We ran vdW-DF3-opt1 on dolomite CaMgC2O6 (+1.5% uniaxial strain parallel to [0001]) and found that its computed band gap is 5.08 eV.

When the (110) surface of Ag3SiTe4 (Pmn21) (11.3 Å film) is calculated with r²SCAN, the WF is 5.26 eV.

When Pd7In (I4/mmm, #139) is calculated with r²SCAN, the zz component of the In electric-field-gradient tensor in its principal axis system is -1.17 ×10²¹ V/m², the quadrupole asymmetry parameter for indium is 0.00, the size of the In NMR quadrupolar coupling C_Q is 21.8 MHz and the frequency of the uppermost In NQR line is 3.64 MHz.

We ran r²SCAN on SrPd4Ag2 (I4/mmm) and found that its cell volume per atom is 18.3 Å³/atom.

We ran r²SCAN+SOC on Al3PAs2 (Cmc2_1, #36) and found that its computed lowest direct bandgap is 2.421 eV.

When Y(OH)2I (P2_1/m, #11) is calculated with r²SCAN+rVV10, the 46 component of the elastic stiffness tensor in Voigt notation is 1.4 GPa.

When amorphous Ge49Te32Se19 is calculated with r²SCAN+rVV10 (remark: a learned potential made the glass; this method failed its lab check; its conductivities tend to be low), the thermal conductivity at 600 K from Allen-Feldman theory is 0.180 W/m-K.

When Ca2SnO4 (Pbam, #55) (-1.5% (010) biaxial strain) is calculated with PET-MAD-S 1.6 (machine-learned potential), the cell volume per atom is 12.8 Å³/atom. In the lab, unstrained Ca2SnO4 (Pbam) shows a volume of 13.02 Å³/atom (diffraction).

When Y6IrCu5 (Cmmm) is calculated with r²SCAN, the computed energy gap including spin-orbit interaction is 0.00 eV.

When the (10-17) surface of Ti4GeB4N (P-6m2) is calculated with r²SCAN, the E_surf is 2.44 J m⁻².

When K2SnS3 (P-1, #2) is calculated with r²SCAN+rVV10 shifted to the HSE06 gap, the direct absorption edge (α = 1 μm⁻¹) is 3.44 eV, the computed absorption onset relative to the band gap is 0.06 eV, the direct absorption edge (α = 10 μm⁻¹) is 3.89 eV, the direct contribution to the absorption coefficient at 589 nm is 0.00 per μm and the limiting efficiency of a 0.5-micrometre-thick solar cell based on the direct absorption spectrum is 1.5 %.

We ran GGA-PBEsol on Ga2AlAsSb2 (I-4m2, #119) (-3% uniaxial strain parallel to [110]) and found that its lattice constant a is 5.247 Å, its lattice parameter c is 9.167 Å, its density is 6.382 g/cm³, its avg. NN distance r_NN is 2.703 Å, its shortest Ga–X distance (X in the first shell) is 2.687 Å and its maximum distance from Ga to its first-shell neighbors is 2.870 Å.

We ran r²SCAN+rVV10 on the Cu2BeGeTe4(1 1 0) surface (I-4, #82) (top layer CuBeTe2, then CuGeTe2, from the bulk band edges) and found that its surface electron affinity (EA) is 5.08 eV.

We ran r²SCAN+rVV10 on Gd2(C3H2O6)3·6H2O (R32, #155) and found that its n(C 2p) per atom summed over filled states is 1.8, its occupied C 2p band center relative to the valence band maximum is -6.09 eV, its n(O 2p) per atom summed over filled states is 4.7 and its occupied O 2p band center relative to the valence band maximum is -3.58 eV.

When Au2InBi (Pm, #6) is calculated with HSE, the computed band gap is 0.00 eV.

We ran r²SCAN shifted to the HSE06 gap on Cs3MgF5 (I4/mcm) and found that its n_∞ is 1.48, its high-frequency dielectric constant is 2.20, its index of refraction at 589 nm is 1.49, its birefringence in the long-wavelength limit is 0.001, its Δn(589 nm) is 0.001 and its Abbe number is 82.

We ran r²SCAN on K2CeSi6O15 (C2/c, #15) and found that its hull distance is 0.0 meV per atom, its cohesion energy is 6.20 eV/atom and its density is 3.08 g/cm³.

When Ag2HgGeSe4 (I-4, #82) is calculated with HSE, the magnetization M is 0.00 μ_B/atom.

We ran r²SCAN+rVV10 on C4H9N9O5 (P-1, #2) and found that its shear elastic modulus is 11.9 GPa, its Young's modulus E is 30.8 GPa, its Poisson's ratio σ is 0.30, its density is 1.86 g/cm³, its bulk modulus −V(∂P/∂V) is 19.4 GPa and its universal anisotropy index A^U is 4.6.

When Fe2P-type Pt2Ge (spin-restricted) is calculated with r²SCAN, the enthalpy of formation is -0.36 eV/atom.

We ran r²SCAN on the Ca2GaSbO6(10-10) surface (R-3, #148) and found that its E_surf is 1.44 J m⁻².

We ran GGA-PBEsol on monoclinic HfO2 (-2% (010) biaxial strain) and found that its wavenumber of the lowest-lying optical phonon at the Brillouin zone centre (negative if imaginary) is 134.8 1/cm, its orientation-averaged phonon thermal conductivity at 300 K is 15.77 W/m-K and its mean κ_lat of the monoisotopic crystal at T = 300 K is 15.84 W/m-K. When unstrained HfO2 (monoclinic, P21/c) is measured, the thermal conductivity is 1.14 W/(m K).

We ran r²SCAN on TaMoIr2 (P4/mmm) and found that its average Bader volume of Ta is 12.2 Å³, its average Bader volume of Mo is 13.3 Å³ and its average Bader volume of Ir is 17.8 Å³.

When CrFe3 (Immm, #71) is calculated with r²SCAN, the enthalpy of formation is 0.12 eV/atom.

When As on Al's site in Al2SbAs (I-42d) (in the growth that favours it most) is calculated with r²SCAN+rVV10 with HSE06 band edges, the formation energy (charge +2, Fermi level at VBM) is 1.27 eV, the formation energy (charge +1, Fermi level at VBM) is 1.55 eV, the formation energy (charge 0, Fermi level at VBM) is 2.30 eV, the formation energy (charge -1, Fermi level at VBM) is 4.18 eV and the formation energy (charge -2, Fermi level at VBM) is 5.96 eV.

We ran r²SCAN on SrTeO3 (P2_1/c, #14) (at 300 kelvin) and found that its median mean free path of heat carriers is 20 nm, its median velocity of the phonons responsible for heat conduction is 2.2 km/s and its κ-weighted median phonon relaxation time is 7.9 ps.

We ran r²SCAN on Ca3LaRhO6 (R-3c, #167) (remark: without LO-TO splitting) and found that its highest phonon wavenumber at q = 0 (without LO–TO splitting) is 573 1/cm.

When Ca5VO6 (C2/m, #12) (+2% uniaxial strain parallel to [010]) is calculated with MACE-MPA-0 (machine-learned potential) (remark: not the ground state), the wavenumber of the lowest-lying optical phonon at the Brillouin zone centre (negative if imaginary) is 173.0 1/cm.

When a nitrogen-on-oxygen substitution in X1 phase Y2SiO5 (4e (0.29, 0.07, 0.34), under optimal growth conditions for forming this defect) is calculated with r²SCAN with HSE06 band edges, the defect formation energy E^f for a mid-gap Fermi level is 1.37 eV.

We ran r²SCAN with spin–orbit coupling on holes in SrCdBi2 (I4/mmm) (remark: The undoped crystal's own electrons and holes change the coefficient by 10 μV/K or more up to 10²⁰ per cm³ at 300 K, up to 10²¹ at 600 K and up to 10²¹ at 900 K, and the second set's often at heavier doping and lower temperature too. Those values, of which some even have their sign reversed, hang on the overlap, and on giving electrons and holes the same relaxation time. r2SCAN can close a real gap. HSE06 gives these bands no gap) and found that its peak relaxation-time-normalized power factor at 300 K is 15 ×10¹⁰ W/(m K² s) and its peak relaxation-time-normalized power factor at 600 K is 2.8 ×10¹⁰ W/(m K² s).

When Ba2InSi (Amm2, #38) is calculated with r²SCAN, the real part of the relative permittivity at 633 nm is 8.7 and the imaginary permittivity ε″ at 633 nm is 14.

We ran r²SCAN+rVV10 on amorphous Te28Ge25Si25Se22 (remark: a learned potential made the glass) and found that its density is 4.341 g/cm³, its elastic modulus is 26.755 GPa, its mean coordination number is 2.993, its mean bond length is 2.487 Å and its energy of formation ΔE_f is -0.052 eV/atom.